We ran r2SCAN+rVV10 on C17H11AuClN5Pt [Cmc21, No. 36] and found that its volume is 11.5 Å³ per atom.
When CsBr4Cl [I41/amd, No. 141] is calculated with r2SCAN+rVV10, the energy above hull is 65 meV/atom, the cohesive energy is 2.09 eV/atom and the density is 3.65 g/cm³.
When bcc W(110) on orthorhombic IrGe(101) is calculated with r2SCAN+rVV10, the work of separation is 4.75 J/m², the shortest distance across is 2.53 Å and the contact potential is -0.20 eV.
In the lab, FeCr2S4 (Fd-3m) at ambient pressure shows a volume of 17.85 Å³/atom (diffraction). We ran HSE03 on FeCr2S4 [C2/m] (at 3 GPa) and found that its volume is 13.1 Å³ per atom.
When CdZnCe [P-62m, No. 189] is calculated with MACE-MPA-0 (machine-learned potential), the volume is 23.6 Å³ per atom.
When Mn6NbHf5 [Immm, No. 71] is calculated with r2SCAN + spin-orbit coupling, the magnetic anisotropy constant is 5.81 MJ/m³, the magnetic anisotropy energy is 1.3 meV per magnetic atom, the magnetic anisotropy field is 18 T, the magnetic hardness parameter is 3.34, the bound on the energy product is 130 kJ/m³ and the spin magnetisation is 0.81 T.
When TcPbO4Cl [Pmn21, No. 31] is calculated with r²SCAN, the field gradient Vzz (Pb) is -8.77 ×10²¹ V/m², the field gradient's asymmetry (Pb) is 0.87, the field gradient Vzz (Tc) is 5.41 ×10²¹ V/m², the field gradient's asymmetry (Tc) is 0.37, the quadrupole coupling size (Tc) is 16.9 MHz and the highest NQR line (Tc) is 2.78 MHz.
We ran PBE0 on the (Hf_Zr–O_i) defect complex in monoclinic ZrO2 [P21/c, No. 14] and found that its metastable transition level above valence band (+2/+1) is 1.40 eV and its metastable transition level above valence band (+1/0) is 1.34 eV.